| composition | unit-cell volume [Å³], experimental |
|---|---|
| C8H16CuN8Pt (P-1, 34 atoms per cell, 298 K, diffraction) | 354 |
| Ca2NCl (R-3m, hexagonal axes, 12 atoms per cell) | 229 |
| ZrBr (R-3m, hexagonal axes, Z = 6, Guinier X-ray powder diffraction) | 298 |
| Co2TiSn (Fm-3m, Z = 4) | 224 |
| PrSn3 (Pm-3m, 4 atoms per cell, 278 K, X-ray diffraction) | 105 |
| CoO (Fm-3m, Z = 4, diffraction) | 77 |
| Mg2P2O7 (P21/c, Z = 4, 296 K, diffraction) | 476 |
| CsK2 (C14 Laves (MgZn2 type), P63/mmc, 12 atoms per cell) | 1050 |
| LuRh2 (C15, Fd-3m, Z = 8) | 406 |
| Rb7Mn12Sb12 (C2/m, Z = 2, 173 K, diffraction) | 1920 |
| LaN (Fm-3m, 8 atoms per cell, powder X-ray diffraction) | 149 |
| FeGe2 (I4/mcm, 12 atoms per cell, diffraction) | 172 |
| C12H22CoN4O6 (P-1, Z = 1, 100 K, diffraction) | 400 |
| ScH2 (fluorite, Fm-3m, Z = 4, 298 K) | 110 |
| S2N (P42nm, Z = 8, single crystal, single-crystal X-ray diffraction) | 486 |
| ZrPd3 (TiNi3 type, P63/mmc, 16 atoms per cell) | 253 |
| Co2FeGa (Fm-3m, Z = 4) | 189 |
| KNaC2 (Pnma, Z = 4, 295 K, powder XRD) | 310 |
| HgH10N2Cl4O (Pbam, 72 atoms per cell, 299 K, diffraction) | 930 |
| NaFe3H6S2O14 (R-3m, hexagonal axes, 78 atoms per cell, 220 K, diffraction) | 765 |
| Sr2MgWO6 (I4/m, 20 atoms per cell, 295 K, powder diffraction) | 248 |
| Cu2PHO5 (Pnnm, Z = 4, 200 K, diffraction) | 397 |
| C4H9NO2 (C2/m, Z = 4, 298 K, diffraction) | 537 |
| ErCoSn (Pnma, 12 atoms per cell, diffraction) | 238 |